rock-salt barium telluride by DFT-HSE06 => cell volume per atom 43.8 Å^3/atom [measured: volume 42.62 Å³/atom (diffraction)]
LaCe3N4 in Cmmm by DFT-r2SCAN => cell volume per atom 16.9 Å^3/atom